DFT results

We ran PET-OMat-S (machine-learned potential) on Ti7Ni [#229] and found that its longitudinal sound velocity v_l (polycrystalline) is 4.806 km/s, its v_t (polycrystal) is 1.235 km/s and its θ_D from elastic constants is 166.2 K.
We ran DFT-r2SCAN on La2CuAu3 [#69] and found that its CIELAB lightness is 76, its a* coordinate in CIELAB color space is 13, its CIELAB yellow-blue coordinate b* is 4 and its chroma (C*_ab) is 14.
We ran r²SCAN on a learned potential's paths on Ba migration by the vacancy mechanism in Ba2MgIr4Ge4 [Cmcm] (path: the easiest) and found that its migration barrier is 0.86 eV.
We ran DFT-r2SCAN on a substitutional N impurity at the O site adjacent to a substitutional Cl impurity at the O site in Cu2O (red copper oxide) [#224] (remark: Cl_O–N_O can rearrange into a lower defect) and found that its pair binding energy (Cl_O[+1] + N_O[-1] ⇌ (Cl_O-N_O)[0], isolated defects minus complex) is 1.06 eV.
When MoWPt8 [#83] is calculated with EAM (force field), the mean atomic volume is 15.4 Å^3/atom.
When La2Fe3Sn5 [#3] is calculated with DFT-r2SCAN (remark: the magnetic order is undecided), the maximum magnetic moment on an individual atom is 2.87 μB, the volume magnetization μ_0M is 0.39 T, the absolute DOS spin polarization at E_F is 17 % and the energy by which FM order is favored over the best competing order is 0.0 meV per magnetic atom.
When Fm-3m PbTe(110) on Pm-3m KMgH3(110) is calculated with r²SCAN+rVV10, the ideal work of separation is 0.56 J/m2, the minimum distance across the interface d_min is 2.24 angstrom and the interface dipole potential step ΔV is 0.69 eV.
We ran DFT-r2SCAN on ZrPd6Ag [#123] (remark: metallic, and in good metals electrons carry most of the heat) and found that its Pugh's ratio B/G is 3.12, its longitudinal sound velocity v_L is 4.69 km/s, its speed of sound (transverse waves) is 2.22 km/s, its average acoustic velocity is 2.50 km/s, its Debye characteristic temperature is 297 K and its theoretical minimum κ_L is 0.81 W/mK.
We ran HSE06 + spin-orbit coupling on anti-K2NiF4-type Ba4As2O and found that its relaxation-time-normalized electrical conductivity of the undoped crystal at 600 K is 5.1e-05 ×10¹⁸ per Ω m s and its relaxation-time-normalized electrical conductivity of the undoped crystal at 900 K is 0.0039 ×10¹⁸ per Ω m s.
We ran r²SCAN+rVV10 on melt-quenched amorphous Zn0.46In0.2Ga0.17Si0.17O1.35 (remark: a learned potential made the glass; this method failed its lab check; its conductivities tend to be low) and found that its κ_AF(600 K) is 0.747 W/mK.
When a substitutional Sn impurity at the In site in delafossite silver indium oxide [#166] is calculated with r²SCAN with HSE06 band edges (remark: further charges may be stable), the donor level (0/+1) above E_v is 1.56 eV and the donor level (0/+1) below E_c is 0.06 eV.
When CoPdSn4 [P4/mmm] is calculated with DFT-HSE06 (remark: without LO-TO splitting), the highest phonon wavenumber at q = 0 (without LO–TO splitting) is 192 cm^-1.
When an In vacancy in perovskite lanthanum indium oxide is calculated with r²SCAN with HSE06 band edges, the triple acceptor level (-3/-2) above E_v is 1.14 eV and the triple acceptor level (-3/-2) below E_c is 3.16 eV.
We ran r²SCAN + spin-orbit coupling on Li3RhH4 [Cmcm] (remark: The undoped crystal's own electrons and holes change the coefficient by 10 μV/K or more up to 10¹⁹ per cm³ at 600 K and up to 10²⁰ at 900 K, and the second set's often at heavier doping and lower temperature too. Those values, of which some even have their sign reversed, hang on the gap, and on giving electrons and holes the same relaxation time. r2SCAN usually makes a gap too narrow. HSE06 gives these bands a gap of 1.00 eV) and found that its relaxation-time-normalized electrical conductivity of the undoped crystal parallel to the c axis at 300 K is 6.2e-05 ×10¹⁸ per Ω m s, its relaxation-time-normalized electrical conductivity of the undoped crystal parallel to the c axis at 600 K is 0.021 ×10¹⁸ per Ω m s and its relaxation-time-normalized electrical conductivity of the undoped crystal parallel to the c axis at 900 K is 0.17 ×10¹⁸ per Ω m s.
We ran r²SCAN+rVV10 on K2Th2Se5 [#64] and found that its G-modulus is 21 GPa and its E-modulus is 54 GPa.
We ran DFT-r2SCAN on DyRhSn [#189] and found that its CIELAB lightness is 75, its a* coordinate in CIELAB color space is -2, its CIELAB yellow-blue coordinate b* is 0.00 and its chroma (C*_ab) is 2.
We ran r²SCAN, against HSE06's band edges on a substitutional K impurity at the Ba site in Ba3Te2O9 [#194] and found that its donor transition level below the conduction band minimum is 3.79 eV, its depth of the defect's deepest level from the nearer band edge is 0.88 eV and its depth of the impurity acceptor level above the top of the valence band is 0.88 eV.
When SbSBr (antimony sulfide bromide) [#12] is calculated with MACE-MPA-0+D3(BJ) (machine-learned potential), the mean atomic volume is 27.4 Å^3/atom. As measured, SbSBr (Pnma) has a volume of 26.18 Å³/atom (diffraction).
When Ba3NiN2O [P4/mmm] is calculated with DFT-HSE06, the maximum site-projected spin moment is 1.183 μB.
When Cd5Be2Se2Te5 [R3m] is calculated with DFT-r2SCAN, the D_calc is 5.463 g/cm^3, the mean nearest-neighbor separation is 2.619 angstrom, the cell parameter a is 4.362 angstrom, the cell parameter along the c axis is 76.15 angstrom and the mean distance between the beryllium site and the 4 closest atoms is 2.553 angstrom.
We ran DFT-PBEsol on Zr4CrN5 [R-3m] and found that its net magnetic moment μ is 0.20 μ_B/atom.
We ran DFT-r2SCAN on the (101) surface of CoNi5 [P4/mmm] (9.5 Å film) and found that its surface formation energy is 2.48 J/m2.
We ran r²SCAN+rVV10 on Ba6BiS2I3 [C2/m] and found that its (ρλ)_max (worst transport axis) is 42.2 ×10⁻¹⁶ Ω m².
We ran DFT-r2SCAN on Rh2TiGa [I4/mmm] and found that its CIELAB lightness is 76, its a* coordinate in CIELAB color space is 0.00, its CIELAB yellow-blue coordinate b* is -1 and its chroma (C*_ab) is 1.
When interstitial Be in beta-beryllium monoxide (in the growth that favours it most) is calculated with r²SCAN with HSE06 band edges (remark: further charges may be stable), the E_form at the VBM (q = +2) is -5.64 eV, the E_form at the VBM (q = +1) is 1.09 eV, the E_form at the VBM (q = 0) is 8.01 eV, the E_form at the VBM (q = -1) is 15.88 eV, the E_form at the VBM (q = -2) is 23.69 eV and the E_form at the VBM (q = -3) is 31.81 eV.
We ran sX-LDA on KCuBi2O2Se2 [#115] (on the lattice of AgCuBi2O2Se2) and found that its computed band gap is 1.59 eV.
When Li4HfS4 [#121] is calculated with DFT-PBEsol, the ε(0) is 6.7.
We ran DFT (LDA) on a Nb10C7(131) slab [#12] and found that its surface formation energy is 2.78 J/m2.
When ScMg8Pt6 [#148] is calculated with DFT-r2SCAN, the number of 3d electrons per scandium atom in filled states is 1.9, the centre of gravity of the occupied Sc 3d states with respect to the Fermi energy is -2.89 eV, the number of 5d electrons per platinum atom in filled states is 9.4 and the centre of gravity of the occupied Pt 5d states with respect to the Fermi energy is -3.27 eV.
We ran r²SCAN+rVV10 on Zr3Te2Cl6 [#164] (no spin) and found that its D_calc is 4.02 g/cm^3, its cohesive energy E_c is 4.61 eV atom⁻¹ and its DOS at the Fermi level is 0.426 per eV per atom.
When LaAgAuGa2 [#129] (on the lattice of LaRhAuGa2) is calculated with HSEsol, the D(E) averaged from about 0.2 eV below to about 0.2 eV above E_F is 0.488 states/eV per atom.
When Ba4RuIr2O10 [#36] is calculated with DFT-r2SCAN, the width of the fully spin-polarized energy window below the VBM is 0.07 eV and the spin splitting between the conduction band edges is 0.22 eV.